Calculated properties

HSEsol run on Fe5Al3 (Im-3m), +2% biaxial strain parallel to (001) finished: computed band gap = 0.00 eV
HSE06 + SOC run on In0.25Al0.1875Ga0.5625As/AlAs1−xSbx (x = 0.25) heterojunction, (001) orientation, at the in-plane lattice constant of GaAs finished: electron barrier from the first layer into the second = 0.0784 eV, hole barrier from the first layer into the second = 0.0629 eV, computed first layer's gap = 1.26 eV, computed second layer's gap = 1.41 eV
r2SCAN+U run on MnPdAsO6 (C2/c) (remark: may be too low, without LO-TO splitting) finished: highest phonon frequency = 697 cm-1
r²SCAN run on Cd2InMo3Se8 (R-3m) finished: shear modulus = 24 GPa, Young's modulus = 64 GPa
r2SCAN+U run on KLiPuCl5 (C2/c) finished: sizes of spin moments (with spin-orbit coupling, Pu) = 4.56 μB, net spin moment (with spin-orbit coupling) = 4.86 μB per formula unit
PBEsol run on Ga5AlP4Sb2 (Pmm2) (remark: without LO-TO splitting) finished: highest zone-center phonon = 409 cm-1
r²SCAN run on Li2O2 (C2/m) finished: gap slope with pressure = 32.4 meV/GPa, computed gap slope with log volume = -2.35 eV, computed least direct gap slope with log volume = -2.27 eV, hydrostatic bulk modulus = 72.6 GPa [measured: Li2O2 (P63/mmc): bulk modulus 94.77 GPa (powder, synchrotron XRD in a diamond anvil cell to 57 GPa)]
r2SCAN+rVV10 run on CuAgGa2Po2Se2 (C2) finished: states at Fermi level with spin-orbit coupling = 0.00 per eV per atom
r2SCAN+rVV10 run on melt-quenched amorphous Hf–Lu–O (18.8 at.% Hf, 17.4 at.% Lu and 63.8 at.% O) (remark: a learned potential made the glass) finished: density = 9.336 g/cm³, Young's modulus = 140.149 GPa, mean coordination of the cations = 6.277, mean bond length = 2.169 Å, formation energy = -3.759 eV/atom
HSE06 run on Na2AgPbCl8 (P-1) finished: computed least direct gap = 1.69 eV, computed band gap with spin-orbit coupling = 1.65 eV
HSE12s run on YTi2Al4 (I4/mmm) finished: computed band gap = 0.00 eV
DD-RSH-CAM run on alpha-BiAsO4, oxygen self-interstitial finished: transition level above valence band (+2/+1) = 1.79 eV, transition level below conduction band (+2/+1) = 4.03 eV, transition level above valence band (+1/0) = 1.87 eV, transition level below conduction band (+1/0) = 3.94 eV, transition level above valence band (0/-2) = 3.00 eV, transition level below conduction band (0/-2) = 2.82 eV
r2SCAN+rVV10 shifted to the HSE06 gap run on Ba2Bi2O2Te3 (C2/m) finished: refractive index at long wavelengths = 3.32, electronic permittivity = 11.0, refractive index at 589 nm = 5.35, birefringence at long wavelengths = 1.246, birefringence at 589 nm = 4.310, onset of direct absorption at 1 per μm = 1.87 eV
r²SCAN run on Sc5CuAl4 (P4/mmm) (remark: metallic, and in good metals electrons carry most of the heat) finished: bulk over shear modulus = 1.81, longitudinal sound speed = 6.40 km/s, transverse sound speed = 3.61 km/s, mean sound speed = 4.02 km/s, Debye temperature = 449 K, minimum lattice thermal conductivity = 1.1 W/(m K)
G₀W₀@r2SCAN run on RbBa2Bi2O7 (I4mm) finished: narrowing of the bands at the Fermi level by G0W0 from r2SCAN = -8 %, occupied bandwidth by G0W0 from r2SCAN = 6.93 eV, quasiparticle weight Z at the Fermi level by G0W0 from r2SCAN = 0.634
r2SCAN+rVV10 run on TlCu(SO4)(OH) (P21/m) finished: bulk modulus = 45 GPa
HSE06 run on Ba2Zn2Ga2Cr7Sn2O22 (P-3m1) finished: computed gap of one spin = 4.16 eV
r²SCAN run on zinc-blende InP, vacancy-mediated silicon diffusion on the indium sublattice, 2- charge state (remark: this method missed its lab check) finished: migration barrier (in all three dimensions) = 2.96 eV
r²SCAN run on Na6Zn(SO4)4·2H2O (P-1) finished: elastic constant (C24) = -4.4 GPa, elastic constant (C25) = 4.5 GPa, elastic constant (C26) = 2.0 GPa, elastic constant (C34) = 3.3 GPa, elastic constant (C35) = -3.2 GPa, elastic constant (C36) = 3.6 GPa
r2SCAN+rVV10 and r2SCAN run on Ag2MgSnTe4 (I-42m) (remark: signs depend on the cell's orientation) finished: piezoelectric strain coefficient (d14) = -5.4 pC/N, piezoelectric strain coefficient (d36) = -5.8 pC/N
r2SCAN+U run on FePtInO6 (P42nm) finished: electrons per atom (filled shells, In 5p) = 0.6, band centre from the valence band top (filled shells, In 5p) = -3.77 eV, electrons per atom (filled shells, O 2p) = 4.9, band centre from the valence band top (filled shells, O 2p) = -2.78 eV
r2SCAN+rVV10 run on Na2HgTe2 (Ibam) finished: electrons per atom (filled shells, Hg 5d) = 10, band centre from the valence band top (filled shells, Hg 5d) = -6.93 eV, electrons per atom (filled shells, Te 5s) = 1.9, band centre from the valence band top (filled shells, Te 5s) = -10.50 eV, electrons per atom (filled shells, Te 5p) = 5.0, band centre from the valence band top (filled shells, Te 5p) = -1.59 eV
r²SCAN run on Ca5Cu2Au (I4/mcm) (remark: metallic, and in good metals electrons carry most of the heat) finished: bulk over shear modulus = 2.39, longitudinal sound speed = 3.77 km/s, transverse sound speed = 1.95 km/s, mean sound speed = 2.19 km/s, Debye temperature = 217 K, minimum lattice thermal conductivity = 0.48 W/(m K)
r2SCAN+rVV10 with HSE06 band edges run on Ga7AlSb8 (F-43m), hydrogen interstitial, in the growth environment that most promotes this defect finished: formation energy with Fermi level in mid gap = 1.88 eV